1. triclinic Cl8CsH2Sb (space group P-1), vacant H site (VH): r2SCAN+rVV10 with HSE06 band edges E(+1/0) - E_VBM 1.52 eV, E_CBM - E(+1/0) 1.87 eV, E(0/-1) - E_VBM 2.23 eV, E_CBM - E(0/-1) 1.17 eV
2. Sc3PdCu2Al3 (space group P-62m): r²SCAN ρλ product along the least favorable axis 27.7 ×10⁻¹⁶ Ω m²
3. monoclinic La2PdS3 (space group C2/c): r2SCAN+rVV10 max. phonon frequency 346 1/cm, frequency of the uppermost LO branch as q → 0 346 1/cm, average phonon wavenumber 167 1/cm, equivalent Debye temperature for the first phonon frequency moment 321 K, max. phononic bandgap width 14 1/cm, ZPE 31.1 meV atom⁻¹
4. trigonal AsNiO6V (space group P-31c): r2SCAN+U valence-band separation Ev1 − Ev2 within the VBM spin channel 0.02 eV
5. monoclinic Mg2O7V2 (space group C2/c): HSE calculated direct gap Eg^dir 4.85 eV, calculated Eg^SOC 4.73 eV
6. HfTaAl4 (space group F-43m): r²SCAN DOS at the Fermi level (SOC included) 0.37 per eV per atom, E_coh with spin-orbit coupling 5.03 eV/atom
7. TeS2 (space group C2): r2SCAN+rVV10 effective electron mass in the b direction 0.46 m_e, me* at 18° from c 1.4 m_e, CB effective mass me* at 18° from the a* direction 1.8 m_e
8. (001) tetragonal Li8MgNi surface (space group P4/nmm): r²SCAN work function φ 2.84 eV
9. orthorhombic Au3CuF9 (space group C222_1): r2SCAN shifted to the HSE06 gap long-wavelength limit of the optical refractive index n∞ 2.18, optical permittivity ε_opt 4.74, index of refraction n for 589 nm light 2.73, zero-frequency electronic birefringence Δn(0) 1.001, optical anisotropy Δn (589 nm) 1.791, threshold energy for direct absorption of 1 per micrometer 1.95 eV
10. tetragonal Pt2ScY (space group P4/mmm): r²SCAN bare plasma frequency ωpl 6.62 eV, square root of the mean-square Fermi velocity 7.92 ×10⁵ m/s, product of resistivity and mean free path 9.08 ×10⁻¹⁶ Ω m², lowest plasma frequency ωp 6.58 eV, highest plasma frequency ωp in any direction 6.64 eV, product of resistivity and electron mean free path along the most favourable axis 9.05 ×10⁻¹⁶ Ω m²
11. cubic Cl6Cs2HgSr (space group Fm-3m): r2SCAN+rVV10 shifted to the HSE06 gap threshold energy for direct absorption of 10 per micrometer 4.88 eV, α at 589 nm (direct transitions only) 0.00 per μm, ideal solar cell efficiency for a 0.5 μm thick absorber with direct absorption only 0.0 %
12. Ti3Te5 (space group P-1), (310) surface, ending in Ti3Te5 over Ti3Te5: r2SCAN+rVV10 magnetization integrated within the sphere around each topmost Ti atom 0.37 μB
13. orthorhombic LaPdSn4 (space group Cmcm): r²SCAN L* (CIELAB colour) 84, a* (CIELAB colour) -2, CIELAB b* 4, chroma C* 4
14. orthorhombic B6Ti5 (space group Cmmm): r²SCAN Ti root mean square displacement (1D RMSD) at 298 K 0.049 Å, B root mean square displacement (1D RMSD) at 298 K 0.060 Å
15. orthorhombic InN7P4 (space group Pmn2_1), electron carriers: r2SCAN with spin–orbit coupling S at carrier concentration 1e+18 cm⁻³ and T = 300 K -552 uV/K, S at carrier concentration 1e+19 cm⁻³ and T = 300 K -361 uV/K, S at carrier concentration 1e+20 cm⁻³ and T = 300 K -212 uV/K, S at carrier concentration 1e+21 cm⁻³ and T = 300 K -97 uV/K
16. 4Hb-S2Ta, (0001) biaxial strain, ε = +0.5%: r2SCAN+D3(BJ)-ATM volume per atom 19.5 Å^3/atom [expt.: unstrained S2Ta (Fmm2): volume = 35.06 Å³/atom (diffraction)]
17. monoclinic AuCu6Zn2 (space group C2/m): r²SCAN (remark: metallic, and in good metals electrons carry most of the heat) B/G ratio 3.58, speed of sound (longitudinal) 4.44 km/s, transverse sound velocity 2.00 km/s, Debye velocity 2.26 km/s, characteristic Debye temperature Θ 289 K, minimum phonon thermal conductivity 0.87 W/m-K
18. triclinic C15H15NO2 (space group P-1): r2SCAN+rVV10 calculated direct gap Eg^dir 1.73 eV
19. orthorhombic LiSbYb (space group Pnma): r2SCAN with spin–orbit coupling (remark: The undoped crystal's own electrons and holes change the coefficient by 10 μV/K or more up to 10²¹ per cm³ at 300 K, up to 10²¹ at 600 K and up to 10²¹ at 900 K, and the second set's often at heavier doping and lower temperature too. Those values, of which some even have their sign reversed, hang on the overlap, and on giving electrons and holes the same relaxation time. r2SCAN can close a real gap; The holes are so heavy that they may hop rather than move in bands, which the calculation assumes) intrinsic a-axis conductivity per unit relaxation time (σa/τ) at T = 300 K 19 ×10¹⁸ per Ω m s, intrinsic a-axis conductivity per unit relaxation time (σa/τ) at T = 600 K 36 ×10¹⁸ per Ω m s, intrinsic a-axis conductivity per unit relaxation time (σa/τ) at T = 900 K 51 ×10¹⁸ per Ω m s, ratio of b-axis electrical conductivity to relaxation time at 300 K without doping 44 ×10¹⁸ per Ω m s, ratio of b-axis electrical conductivity to relaxation time at 600 K without doping 94 ×10¹⁸ per Ω m s, ratio of b-axis electrical conductivity to relaxation time at 900 K without doping 130 ×10¹⁸ per Ω m s
20. orthorhombic Fe10HfLa (space group Pmmm): r²SCAN mean La Bader volume 20.4 Å³, mean Hf Bader volume 15.0 Å³, mean Fe Bader volume 14.1 Å³
21. trigonal Cl6CsInMg (space group P312): r2SCAN+rVV10 shifted to the HSE06 gap long-wavelength limit of the optical refractive index n∞ 1.65, optical permittivity ε_opt 2.71, index of refraction n for 589 nm light 1.67, zero-frequency electronic birefringence Δn(0) 0.004, optical anisotropy Δn (589 nm) 0.005, Abbe number Vd 41
22. Sb4As2Te3 (space group Cm): r2SCAN+rVV10 formation energy -0.06 eV/atom
23. tetragonal NbSn2Te2 (space group I4/mmm): rVV10 DOS near EF (about ±0.2 eV) 0.640 states/eV per atom, Hill shear modulus 22.12 GPa, Young's modulus E in the Hill approximation 56.41 GPa, elastic constant C11 97.03 GPa, elastic constant C12 33.32 GPa, elastic constant C13 19.48 GPa
24. orthorhombic Al3AsNP (space group Imm2), at a pressure of 5 GPa: HSE calculated bandgap 1.31 eV
25. PtCu4Au4 (space group I4/mmm): r²SCAN platinum 5d density of states at the Fermi energy per eV per platinum atom 0.22, copper 3d density of states at the Fermi energy per eV per copper atom 0.11, gold 5d density of states at the Fermi energy per eV per gold atom 0.073
26. non-crystalline 51.5Al2O3–34.8MgO–13.6SiO2 (mol%): r2SCAN+rVV10 (remark: a learned potential made the glass) mass density 3.07 g/cm³
27. Zr4Fe2Ni2Bi3Sb (space group C2): GGA-PBEsol lowest zone-center optical phonon frequency (negative if imaginary) 74.50 1/cm
28. monoclinic AcCe2Cs3Se6 (space group C2/m): r2SCAN+rVV10 shifted to the HSE06 gap threshold energy for direct absorption of 1 per micrometer 3.24 eV, calculated blueshift of the absorption onset from the bandgap 0.23 eV, threshold energy for direct absorption of 10 per micrometer 4.98 eV, α at 589 nm (direct transitions only) 0.00 per μm, ideal solar cell efficiency for a 0.5 μm thick absorber with direct absorption only 1.3 %
29. orthorhombic BiISe (space group Pnma): HSEsol length of lattice vector a 8.652 Å, lattice parameter b 4.182 Å, lattice parameter c 10.741 Å [expt.: a = 8.707, b = 4.22, c = 10.584 Å (on the paper's own axes)]
30. tetragonal IrRhScSi2 (space group I-4m2): PBEsol with spin–orbit coupling phonon cutoff energy 67 meV
31. orthorhombic AsO4Rb3 (space group Pnma): r²SCAN electron effective mass along c 0.44 m_e, me* along a 0.46 m_e, effective electron mass in the b direction 0.47 m_e
32. cubic HfV2, lattice fixed to that of TaV2: GGA-PBEsol lowest zone-center optical phonon frequency (negative if imaginary) 124.4 1/cm